| Crystal | Symmetry | Functional | Volume [Å³/atom] | experimental value |
|---|---|---|---|---|
| wurtzite ZnS | P63mc | GGA-PBE | 20.2 | volume = 19.81 Å³/atom (diffraction) |